Simulation summary

| Compound | Space group | Method | Result | observed |
|---|---|---|---|---|
| orthorhombic ScMg2Sn2 | Cmcm | DFT-r2SCAN | energy above the convex hull 119 meV per atom; energy of cohesion 3.11 eV per atom; DOS at E_F 0.34 per eV per atom; γ_band 3.95 mJ/(mol K²); ρ 4.83 g/cm3; ΔE_f with SOC -0.315 eV per atom | - |
| trigonal CaPt2ZnSi2 | P-3m1 | DFT-r2SCAN | energy above the convex hull 82 meV per atom; energy of cohesion 4.82 eV per atom; DOS at E_F 0.28 per eV per atom; γ_band 3.90 mJ/(mol K²); ρ 8.71 g/cm3; ΔE_f with SOC -0.761 eV per atom | - |
| hexagonal EuHgSn | P6_3mc | DFT-r2SCAN | energy above the convex hull 0.0 meV per atom; energy of cohesion 2.62 eV per atom; DOS at E_F 0.14 per eV per atom; γ_band 0.96 mJ/(mol K²); ρ 9.43 g/cm3; ΔE_f with SOC -0.690 eV per atom | - |
| orthorhombic Sc3ZrN4 | Cmmm | DFT-r2SCAN | energy above the convex hull 0.0 meV per atom; energy of cohesion 6.78 eV per atom; DOS at E_F 0.15 per eV per atom; γ_band 2.80 mJ/(mol K²); ρ 5.08 g/cm3 | - |
| orthorhombic K2Cu2Br5 | Ima2 | r²SCAN+rVV10 | energy above the convex hull 20 meV per atom; energy of cohesion 3.03 eV per atom; DOS at E_F 0.38 per eV per atom; γ_band 8.01 mJ/(mol K²); ρ 3.89 g/cm3 | - |
| orthorhombic Rh3Bi14 | Fddd | r²SCAN+rVV10 | energy above the convex hull 29 meV per atom; energy of cohesion 3.22 eV per atom; DOS at E_F 0.43 per eV per atom; γ_band 17.2 mJ/(mol K²); ρ 11.25 g/cm3; ΔE_f with SOC -0.056 eV per atom | Sommerfeld coefficient = 8.01 mJ/(mol K²) (by heat capacity, on single crystals) |
| tetragonal ordered Sr0.5Ca0.5La | P4mm | DFT-r2SCAN | energy above the convex hull 50 meV per atom; energy of cohesion 2.89 eV per atom; DOS at E_F 1.11 per eV per atom; γ_band 5.22 mJ/(mol K²); ρ 3.88 g/cm3 | - |
| GeIrSe4 | C2/m | r²SCAN+rVV10 | energy above the convex hull 70 meV per atom; energy of cohesion 4.05 eV per atom; DOS at E_F 0.78 per eV per atom; γ_band 11.04 mJ/(mol K²); ρ 7.41 g/cm3; ΔE_f with SOC -0.310 eV per atom | - |
| tetragonal MgNiRh4In2 | P4/mmm | DFT-r2SCAN | energy above the convex hull 52 meV per atom; energy of cohesion 4.52 eV per atom; DOS at E_F 0.30 per eV per atom; γ_band 5.60 mJ/(mol K²); ρ 9.99 g/cm3 | - |
| tetragonal W2Ru5GaB2 | P4/mbm | DFT-r2SCAN | energy above the convex hull 0.0 meV per atom; energy of cohesion 6.59 eV per atom; DOS at E_F 0.23 per eV per atom; γ_band 5.4 mJ/(mol K²); ρ 12.93 g/cm3; ΔE_f with SOC -0.314 eV per atom | - |
| tetragonal Ag4In | I4/m | DFT-r2SCAN | energy above the convex hull 2 meV per atom; energy of cohesion 2.82 eV per atom; DOS at E_F 0.27 per eV per atom; γ_band 3.15 mJ/(mol K²); ρ 10 g/cm3 | - |
| CaPdGe | Pnma | DFT-r2SCAN | energy above the convex hull 27 meV per atom; energy of cohesion 4.16 eV per atom; DOS at E_F 0.48 per eV per atom; γ_band 3.42 mJ/(mol K²); ρ 6.12 g/cm3 | - |
| tetragonal Zr5Nb2 | I4/mmm | DFT-r2SCAN | energy above the convex hull 69 meV per atom; energy of cohesion 5.83 eV per atom; DOS at E_F 1.44 per eV per atom; γ_band 23.80 mJ/(mol K²); ρ 6.99 g/cm3 | - |
| cubic Y6Mg23Si | Fm-3m | DFT-r2SCAN | energy above the convex hull 0.0 meV per atom; energy of cohesion 2.44 eV per atom; DOS at E_F 0.53 per eV per atom; γ_band 37.2 mJ/(mol K²); ρ 2.55 g/cm3 | - |
| orthorhombic LiCe2HfS5 | Cmc2_1 | DFT-r2SCAN | energy above the convex hull 43 meV per atom; energy of cohesion 5.48 eV per atom; DOS at E_F 0.44 per eV per atom; γ_band 9.27 mJ/(mol K²); ρ 5.51 g/cm3; ΔE_f with SOC -2.067 eV per atom | - |
| tetragonal Sr2Pd4AlGe3 | P-4m2 | DFT-r2SCAN | energy above the convex hull 52 meV per atom; energy of cohesion 4.26 eV per atom; DOS at E_F 0.52 per eV per atom; γ_band 12.2 mJ/(mol K²); ρ 7.13 g/cm3 | - |
| rhombohedral Fe2Ge3 | R-3c | DFT-r2SCAN | energy above the convex hull 243 meV per atom; energy of cohesion 3.99 eV per atom; DOS at E_F 0.70 per eV per atom; γ_band 8.25 mJ/(mol K²); ρ 7.04 g/cm3 | - |
| orthorhombic HfTeS | Aem2 | r²SCAN+rVV10 | energy above the convex hull 28 meV per atom; energy of cohesion 5.45 eV per atom; DOS at E_F 0.03 per eV per atom; γ_band 0.21 mJ/(mol K²); ρ 6.89 g/cm3; ΔE_f with SOC -1.362 eV per atom | - |
| rhombohedral Sc4AgGaAl2 | R-3m | DFT-r2SCAN | energy above the convex hull 45 meV per atom; energy of cohesion 4.07 eV per atom; DOS at E_F 0.71 per eV per atom; γ_band 13.36 mJ/(mol K²); ρ 4.39 g/cm3 | - |
| rhombohedral Ag2NiNpO6 | R-3 | r²SCAN+U | energy above the convex hull 98 meV per atom; DOS at E_F 0.45 per eV per atom; γ_band 10.5 mJ/(mol K²); ρ 8.32 g/cm3; ΔE_f with SOC -1.533 eV per atom | - |
| cubic Ti3Bi | Pm-3n | DFT-r2SCAN | energy above the convex hull 2 meV per atom; energy of cohesion 4.27 eV per atom; DOS at E_F 0.52 per eV per atom; γ_band 4.96 mJ/(mol K²); ρ 7.81 g/cm3; ΔE_f with SOC -0.151 eV per atom | - |
| cubic HfTiMoAl | F-43m | DFT-r2SCAN | energy above the convex hull 59 meV per atom; energy of cohesion 5.35 eV per atom; DOS at E_F 0.66 per eV per atom; γ_band 6.16 mJ/(mol K²); ρ 8.41 g/cm3; ΔE_f with SOC -0.285 eV per atom | - |
| Mg2Cu3Ge2 | C2/m | DFT-r2SCAN | energy above the convex hull 101 meV per atom; energy of cohesion 3.35 eV per atom; DOS at E_F 0.29 per eV per atom; γ_band 4.83 mJ/(mol K²); ρ 5.88 g/cm3 | - |
| hexagonal Ti6IrSe2 | P-62m | DFT-r2SCAN | energy above the convex hull 62 meV per atom; energy of cohesion 5.29 eV per atom; DOS at E_F 0.54 per eV per atom; γ_band 11.52 mJ/(mol K²); ρ 7.28 g/cm3; ΔE_f with SOC -0.817 eV per atom | - |
| orthorhombic CoNiZn4 | Cmmm | DFT-r2SCAN | energy above the convex hull 101 meV per atom; energy of cohesion 2.60 eV per atom; DOS at E_F 0.42 per eV per atom; γ_band 6.00 mJ/(mol K²); ρ 7.20 g/cm3 | - |
| orthorhombic ScRhGe | Ima2 | DFT-r2SCAN | energy above the convex hull 0.0 meV per atom; energy of cohesion 5.51 eV per atom; DOS at E_F 0.44 per eV per atom; γ_band 3.15 mJ/(mol K²); ρ 7.47 g/cm3 | - |
| orthorhombic Ba2MoN3 | Cmce | DFT-r2SCAN | energy above the convex hull 32 meV per atom; energy of cohesion 5.01 eV per atom; DOS at E_F 0.37 per eV per atom; γ_band 5.28 mJ/(mol K²); ρ 5.80 g/cm3 | - |
| Mn2Pd5Sn | Pbam | DFT-r2SCAN | energy above the convex hull 3 meV per atom; energy of cohesion 4.30 eV per atom; DOS at E_F 0.20 per eV per atom; γ_band 3.84 mJ/(mol K²); ρ 10.14 g/cm3; ΔE_f with SOC -0.515 eV per atom | - |
| tetragonal Ti3PtO | I4/mcm | DFT-r2SCAN | energy above the convex hull 0.0 meV per atom; energy of cohesion 6.15 eV per atom; DOS at E_F 0.71 per eV per atom; γ_band 8.35 mJ/(mol K²); ρ 8.67 g/cm3; ΔE_f with SOC -1.636 eV per atom | - |
| tetragonal Sc4MnZn3 | P4/mmm | DFT-r2SCAN | energy above the convex hull 22 meV per atom; energy of cohesion 3.28 eV per atom; DOS at E_F 0.92 per eV per atom; γ_band 17.28 mJ/(mol K²); ρ 4.78 g/cm3 | - |
| Pd8GaSn2 | Immm | DFT-r2SCAN | energy above the convex hull 70 meV per atom; energy of cohesion 4.30 eV per atom; DOS at E_F 0.36 per eV per atom; γ_band 9.3 mJ/(mol K²); ρ 10.79 g/cm3; ΔE_f with SOC -0.464 eV per atom | - |
| tetragonal Mn4Co5Zn | P4/mmm | DFT-r2SCAN | energy above the convex hull 97 meV per atom; energy of cohesion 3.87 eV per atom; DOS at E_F 0.76 per eV per atom; γ_band 18.0 mJ/(mol K²); ρ 8.37 g/cm3 | - |